DFT results

CN (space group No. 58) was studied in first-order quasi-harmonic phonons in HSE06 (with r2SCAN's k-mesh correction), where its Reuss bound on the bulk modulus at 300 K calculated with the HSE06 hybrid functional equals 351.2 GPa, its thermodynamic Grüneisen parameter at 300 K calculated with the HSE06 hybrid functional equals 0.85, its heat capacity at constant pressure at 300 K by HSE06 equals 15.6 J/(mol K), its (∂P/∂T)_V at 300 K (HSE06) equals 1.78 MPa/K, its HSE06 equilibrium volume at 300 K with phonon contributions equals 6.14 Å³ per atom and its absolute ratio of negative- to positive-Grüneisen mode contributions to thermal expansion at 300 K (HSE06) equals 0.00 %. In experiments on it, the bulk modulus is 365 GPa (single crystal, single-crystal XRD on decompression).